Simulation summary

According to r2SCAN+rVV10, Li2PaSe3 (Immm) has a magnetization M of 0.00 μB per atom.
According to r2SCAN, Na8P2Se (Immm) has a D_calc of 2.20 g/cm³, an energy above the convex hull of competing phases of 35 meV per atom and a cohesive energy per atom of 2.28 eV per atom.
According to r2SCAN+rVV10, antifluorite Cl6K2Pd has a magnetization M of 0.00 μB per atom.
At the PBEsol level, AgRh3 (Pm-3m) shows a D_calc of 12.15 g/cm³, a mean nearest-neighbour distance of 2.720 Å, a unit cell dimension a of 3.847 Å, an average nearest-neighbor distance around Rh (CN = 12) of 2.720 Å and an average nearest-neighbor distance around Ag (CN = 12) of 2.720 Å.
At the WC level, rocksalt SeZn shows a Fermi-surface average of vF of 5.026 10⁵ m/s.
At the r2SCAN+rVV10 level, Cu3SSe2 (Cmcm) shows a volume of 18.2 Å³ per atom.
At the r2SCAN+rVV10 level, FeAlO2(OH)2 (Pm) shows a magnetization M of 0.00 μB per atom.
At the r2SCAN, of the electrons alone, at long wavelengths level, N3Na (P-6m2) shows a n of 1.514 and a birefringence Δn of 0.408. In the lab, N3Na (R-3m) shows a refractive index of 1.52 (along c) and a size of the birefringence of 0.36 (at 589 nm).
According to PBEsol, SrGa7P (I4mm) has a magnetization M of 0.00 μB per atom.
At the r2SCAN+rVV10 level, CaTe3 (P4/mmm) shows a magnetization M of 0.00 μB per atom.
According to PBE, AlBN2 (R3m) (-3% biaxial strain in the (11-20) plane) has a volume of 8.1 Å³ per atom.
At the PBE+D3(BJ) level, hexagonal La2O2S (P-3m1) (+0.8% biaxial strain in the (0001) plane) shows a volume of 19.8 Å³ per atom. Experimentally, unstrained La2O2S (P-3m1) has a volume of 19.70 Å³/atom (diffraction).
According to vdW-DF, AgO4I (I-42m) (+2% biaxial strain in the (001) plane, other dimensions held) has a lowest zone-center optical phonon frequency (negative if imaginary) of 61.82 cm^-1.
According to r2SCAN, Lu3B2N3 (Cmmm) has a magnetization M of 0.00 μB per atom.
According to PBE, ClFRb2 (P4/mbm) (remark: doubtful) has a reciprocal of the direction-averaged inverse hole effective mass of 1.490 m₀.
According to a learned potential, Reuss's bound at 300 K, on a structure that the potential relaxed and DFT didn't, P4YZr3 (Pm-3m) has a Reuss bulk modulus at 300 K from a machine-learning interatomic potential of 129.5 GPa.